Computed values

TiW5Al2 in P-4m2 was studied in r2SCAN, where its average volume per atom equals 15.4 Å³/atom.
Within r2SCAN, BaRhZnIn in R3m is found to have a modulus of elasticity in shear of 15.0 GPa, a modulus of elasticity of 40.9 GPa, a negative ratio of transverse to axial strain of 0.37, a theoretical density of 6.66 g/cm3, a bulk modulus B of 50.3 GPa and a universal elastic anisotropy (A_U) of 0.32.
Within r2SCAN, BaIr4In12 in Im-3m (remark: metallic, and in good metals electrons carry most of the heat) is found to have a Pugh's ratio B/G of 2.60, a longitudinal sound velocity of 3.71 km/s, a S-wave velocity V_S of 1.87 km/s, an average sound velocity of 2.10 km/s, a θ_D of 197 K and a κ_L,min of 0.41 W m-1 K-1.
Within WC, CsCl-type IrAl (under biaxial strain of +2.25% in the (110) plane) is found to have an average volume per atom of 13.8 Å³/atom.
Within r2SCAN, Ba4AgAuO6 in Cmcm is found to have an average self-force constant of Ag of 145 N/m, an average self-force constant of Ba of 100 N/m, an average self-force constant of Au of 440 N/m and an average self-force constant of O of 122 N/m.
Within r2SCAN+rVV10 with HSE06 band edges, Se-site I in In6Se7 in P2_1/m (Wyckoff position 2e (0.16, 0.25, 0.49), at the chemical potential limit most favorable to the defect) (remark: further charges may be stable) is found to have a defect formation energy at mid-gap of 0.82 eV.
Ag2CdP8 in P2_1/c (temperature: 300, bands: hse06, carriers: holes, doping: 19) was studied in strained cells' levels (r2SCAN, without spin-orbit coupling), where its hole deformation potential Ξ_h equals 2.9 eV.
Y4Cu4O4Se3S in I4mm was studied in HSE06, where its E_form equals -2.19 eV/atom.
La2NiRh4Sb3 in P-4m2 was studied in r2SCAN, where its Rh 4d orbital occupancy per atom equals 8.5, its Rh 4d-band center vs. E_F (occupied states) equals -2.66 eV, its Sb 5s orbital occupancy per atom equals 1.5, its Sb 5s-band center vs. E_F (occupied states) equals -10.28 eV, its Sb 5p orbital occupancy per atom equals 3.3 and its Sb 5p-band center vs. E_F (occupied states) equals -3.83 eV.
Within r2SCAN with HSE06 band edges, antisite K on the Sr sublattice in K2SrP4O12 in I-4 (remark: further charges may be stable) is found to have a FWHM at 300 K of the luminescence from electron capture by a centre of charge 0 of 0.88 eV.
Within r2SCAN+rVV10, P4/nmm Bi2OS2(001) covered by I4/mmm OsAl2(001) is found to have a work of separation W_sep of 1.57 J/m^2, a shortest interfacial contact distance of 2.25 Å and an interfacial dipole of -0.80 eV.
In4GaPAs4 in Imm2 was studied in SevenNet-0 (machine-learned potential), where its average volume per atom equals 27.6 Å³/atom.
ordered Hf0.75Zr0.25Bi in Pmmn was studied in r2SCAN+rVV10, where its Fermi-level density of states g(E_F) in the presence of SOC equals 0.57 per eV per atom.
Within r2SCAN + spin-orbit coupling, electrons in MoP2 in Cmc21 (remark: The undoped crystal's own electrons and holes change the coefficient by 10 μV/K or more up to 10²¹ per cm³ at 300 K, up to 10²¹ at 600 K and up to 10²¹ at 900 K, and the second set's often at heavier doping and lower temperature too. Those values, of which some even have their sign reversed, hang on the overlap, and on giving electrons and holes the same relaxation time. r2SCAN can close a real gap. HSE06 gives these bands no gap) is found to have a thermoelectric power (TEP) at 900 K with doping of 1e+18 per cubic centimetre of -4 μV/K, a thermoelectric power (TEP) at 900 K with doping of 1e+19 per cubic centimetre of -4 μV/K, a thermoelectric power (TEP) at 900 K with doping of 1e+20 per cubic centimetre of -4 μV/K and a thermoelectric power (TEP) at 900 K with doping of 1e+21 per cubic centimetre of -12 μV/K.
inverse Heusler Fe2CoSi (under biaxial strain of +1.5% in the (001) plane) was studied in r2SCAN, where its lowest q = 0 optical phonon frequency ν_opt (minus sign if imaginary) equals 260.8 cm⁻¹.
calcium triphosphide in P-1 was studied in r2SCAN, where its average self-force constant of Ca equals 72 N/m and its average self-force constant of P equals 175 N/m.
Fe2Ni in P-3m1 was studied in r2SCAN, where its E_form equals 0.02 eV/atom.
Within r2SCAN with HSE06 band edges, Sc-site Fe in calcium scandate in Cmcm is found to have a (+1/+2) defect level below the bottom of the conduction band of 3.63 eV, a (0/+1) defect level above the top of the valence band of 1.33 eV, a (0/+1) defect level below the bottom of the conduction band of 3.16 eV, a (-1/0) defect level above the top of the valence band of 2.99 eV and a (-1/0) defect level below the bottom of the conduction band of 1.49 eV.
Ta2FeCoRh2Zn2 in P-4m2 was studied in r2SCAN, where its bare plasma frequency ω_pl equals 3.49 eV, its Fermi velocity v_F (rms) equals 4.03 ×10⁵ m/s, its ρλ equals 17.2 ×10⁻¹⁶ Ω m², its min. plasma freq. equals 3.48 eV, its largest principal plasma frequency equals 3.50 eV and its product of resistivity and electron mean free path along the most favourable axis equals 17.2 ×10⁻¹⁶ Ω m².
SrInN in P4/nmm was studied in rev-vdW-DF2, where its E_form equals -0.58 eV/atom.
Within PET-MAD-S 1.6 (machine-learned potential), ZnBeSi2As4 in I-4 is found to have a lowest q = 0 optical phonon frequency ν_opt (minus sign if imaginary) of 103.6 cm⁻¹, an average lattice thermal conductivity at 300 K of 40.85 W m-1 K-1, a κ_L (⊥ c, 300 K) of 42.49 W m-1 K-1, a c-axis phonon thermal conductivity κ_ph at T = 300 K of 37.59 W m-1 K-1 and a mean phonon thermal conductivity κ_ph at 300 K, excluding phonon-isotope scattering of 42.87 W m-1 K-1.
Within r2SCAN, KCoHfSe3 in P2_1/m is found to have a m_h* (∥ b) of 1.6 m_0 and a hole effective mass along [101] of 2.8 m_0.
Tm5Ir4Ge10 in P4/mbm was studied in r2SCAN, where its Fermi-level density of states g(E_F) in the presence of SOC equals 0.35 per eV per atom.
Within r2SCAN, La3AsO6 in Cmc21 is found to have a calculated band gap of 3.54 eV.
Within r2SCAN, SrAg6Au6 in Immm is found to have a smallest gold–gold separation d_min of 2.76 Å, a smallest silver–silver separation d_min of 2.77 Å, a distance between the nearest silver and gold atoms of 2.78 Å and a distance between the nearest strontium and silver atoms of 3.39 Å.
AsP in P3m1 was studied in r2SCAN, where its average volume per atom equals 25.3 Å³/atom.
Sr2Pt5Au5 in Pmmm was studied in r2SCAN, where its mean Bader charge on strontium atoms equals 1.52 e, its mean Bader charge on platinum atoms equals -0.35 e and its mean Bader charge on gold atoms equals -0.26 e.
Within HSE06, Sr2AgCuSe2F2 in P-4m2 is found to have a calculated smallest direct gap of 2.19 eV and a calculated E_g^SOC of 2.13 eV.
Within PBEsol, Reuss's bound at 300 K, on the crystal relaxed again in that, K2Ca(CO3)2 in R-3m is found to have a bulk elastic modulus of 36 GPa. As measured, K2Ca(CO3)2 (R-3m) has a bulk modulus of 48.8 GPa (single crystal, 298 K, single-crystal synchrotron XRD in helium to 6 GPa).
EuNi2B2C in I4/mmm was studied in r2SCAN, where its L* equals 76, its CIE 1976 a* coordinate equals 1, its yellowness (b*) equals -3 and its CIE 1976 a,b chroma equals 3.
Within r2SCAN, rhombohedral perovskite LaNiO3 is found to have a calculated full band gap of the gapped spin channel of 1.22 eV.
Within mBEEF, the neutral Te vacancy (site 7 of 7) in Pb4Cd2SnTe7 in Cm (42-atom supercell, elemental reference states) (remark: doubtful: it includes the strain energy of another functional's geometry) is found to have an energy of formation of 2.04 eV.